formula; symmetry; case; observed; functional; remark; result
NiTaO4; I4_1md, #109; -; -; r2SCAN+U; -; "valence band edge splitting ΔEv between spin channels 0.05 eV; width of the fully spin-polarized energy window above the CBM 1.89 eV"
AgHg2F6; P4_2/mnm, #136; -; -; r²SCAN; -; ΔHf -1.47 eV atom⁻¹
V2CAs; P6_3/mmc, #194; neutral carbon monovacancy (v_C), carbon-rich environment; -; r²SCAN; -; "formation energy before relaxation 2.02 eV; net moment change 0.0 μ_B"
Ca2AgGa3; Cm, #8; -; -; r²SCAN; -; "CIELAB lightness 81; CIE 1976 a* coordinate -2; CIE b* -1; CIELAB chroma C* 2"
YPu2F11; Ibam, #72; -; -; r2SCAN+U; -; average volume per atom 16.6 Å³/atom
YCo5Ge3; Cmcm, #63; -; -; r²SCAN; -; average volume per atom 14.6 Å³/atom
I4/mmm Sm2O2Te(103) on F-43m AlSb(110); -; -; -; r2SCAN+rVV10 with HSE06 band edges; 4f levels left out; "valence band lineup (Sm2O2Te measured from AlSb) -1.14 eV; conduction band lineup (Sm2O2Te measured from AlSb) -0.671 eV"
SrNb6O16; Amm2, #38; conduction-band electrons; -; r2SCAN with spin–orbit coupling; -; "maximum PF/τ at 300 K 12 ×10¹⁰ W/(m K² s); maximum PF/τ at 600 K 23 ×10¹⁰ W/(m K² s); maximum PF/τ at 900 K 36 ×10¹⁰ W/(m K² s)"
Fe6CoRh2; I4/mmm, #139; double counting: fixed, bands: r2scan, kelvin: 600; -; r2SCAN+DMFT at 600 K with a fixed double counting; -; "magnetic-ion share of the DMFT DOS at the gap edge where that share is smaller (0 if gapless or if a wide band sets the gap) 0.00 %; DMFT lasting moment m averaged over the Fe sites 2.32 μ_B"
Y2InSn2; P4/mbm; -; -; r²SCAN; -; ΔHf -0.66 eV atom⁻¹
SrAs2O6; P-31m, #162; arsenic monovacancy (VAs); -; r2SCAN with HSE06 band edges; -; "number of unpaired electrons in the 0 charge state 1; number of unpaired electrons in the -1 charge state 0.00; number of unpaired electrons in the -2 charge state 1; number of unpaired electrons in the -3 charge state 0.00"
PdSe; P4_2/m, #84; -; -; r²SCAN; -; elastic tensor component C16 -11.3 GPa
Sc2Se3; Fddd, #70; -; -; r²SCAN; -; "shear modulus μ 35 GPa; Young's modulus E 87 GPa"
PbMn2SnO6; R3, #146; -; -; r2SCAN+U shifted to the HSE06 gap; -; "refractive index in the long-wavelength limit 2.64; ε∞ 6.96; real part of the complex refractive index at 589 nm 3.30; birefringence in the long-wavelength limit 0.074; optical anisotropy Δn (589 nm) 0.193; direct absorption edge (α = 1 μm⁻¹) 1.72 eV"
LiTaO3; P-1, #2; -; LiTaO3 (R3c): volume 10.57 Å³/atom (293 K, diffraction); r²SCAN; -; average volume per atom 12.2 Å³/atom
Y2ZrFe9; R-3m, #166; -; -; r²SCAN; -; average volume per atom 15.2 Å³/atom
SrLuCuS3; Cmcm, #63; lutetium on the copper site (LuCu); -; HSE; further charges may be stable; "(+2/+1) level relative to the valence band maximum 2.12 eV; (+2/+1) level's depth below the conduction band minimum 0.15 eV; (+1/0) level relative to the valence band maximum 2.23 eV; (+1/0) level's depth below the conduction band minimum 0.04 eV"
Ca5Ni4; C2/m, #12; -; -; r²SCAN; -; "shear modulus μ 18.5 GPa; Young's modulus E 47.8 GPa; Poisson's ratio σ 0.29; ρ 3.50 g/cm3; bulk modulus under hydrostatic loading 36.4 GPa; universal elastic anisotropy index 1.5"
wurtzite AlSb; P63mc; interstitial H; -; HSE; -; "(+1/-1) level relative to the valence band maximum 0.55 eV; (+1/-1) level's depth below the conduction band minimum 1.09 eV"
Sn2Pb3S2Te3; Cm; -; -; GGA-PBEsol; without LO-TO splitting; ω_max(Γ) 203 cm-1
Hf2Ir2Sn; P4/mbm, #127; -; -; r²SCAN; -; "interband part of Im ε(ω) at a photon energy of 0.5 eV 43; interband part of Im ε(ω) at a photon energy of 0.75 eV 71; interband part of Im ε(ω) at a photon energy of 1 eV 47; interband part of Im ε(ω) at a photon energy of 1.25 eV 48; interband part of Im ε(ω) at a photon energy of 1.5 eV 38; interband part of Im ε(ω) at a photon energy of 2 eV 18"
ScSi contact to Cd2SeTe (001); -; -; -; r2SCAN with HSE06 band edges; "this method failed a lab check: a barrier's change between two contacts on one III–V crystal; this method failed a lab check: a barrier's change between two nitrides or other such compounds on Si or Ge"; "n-type SBH -0.201 eV; p-type SBH 1.30 eV"
MgCdHgSe3; Imm2; -; -; PET-MAD-S 1.6 (machine-learned potential); -; "wavenumber of the lowest-lying optical phonon at the Brillouin zone centre (negative if imaginary) 28.59 cm-1; direction-averaged lattice contribution to the thermal conductivity at 300 K 1.278 W/(m K); directionally averaged lattice thermal conductivity at 300 K without isotope scattering 1.300 W/(m K)"
MnSiO3 clinopyroxene; -; -; -; HSE06+D3; D3 may have made this false; Mn spin magnetic moment ms 4.20 μ_B